Simulation summary

PBEsol gives SrO2 (Cmcm) (-3% uniaxial strain along [100]) a V/N of 17 Å^3/atom. Experimentally, unstrained SrO2 (I4/mmm) has a volume of 13.76 Å³/atom (diffraction).

r2SCAN predicts that hexagonal Cu7InAl6O14 (P63/m) has a V/N of 10 Å^3/atom.

r2SCAN gives hexagonal LaFe3Si2 (P63/mmc) a V/N of 16 Å^3/atom.

r2SCAN gives ZrTiNb2N4 (Pmmm) a V/N of 11 Å^3/atom.

PBEsol gives orthorhombic Au9CuAg2 (Cmmm) a V/N of 16 Å^3/atom.

MACE-MPA-0 (machine-learned potential) gives trigonal Ca2Au2PSb (P3m1) (at 4 GPa) a V/N of 22 Å^3/atom.

PET-OMat-S (machine-learned potential) gives rhombohedral ordered ScTe0.5Se0.5 (R3m) a V/N of 23 Å^3/atom.

r2SCAN+rVV10 gives orthorhombic BaAl4Te7 (Pmn21) a V/N of 33 Å^3/atom.